Calculated properties

In the lab, Ba1 Mo1 O3 (Pm-3m) shows a linear thermal expansion coefficient of 9.47 10⁻⁶/K (298 to 873 K). At the r2SCAN+U level, Ba1 Mo1 O3 [P4/mmm] shows an average linear thermal expansivity at T = 300 K from a full QHA calculation with r2SCAN+U of 7.8 ppm/K and a percentage of the positive CTE contribution offset by negative-Grüneisen modes at 300 K (r2SCAN+U) of 0.00 %.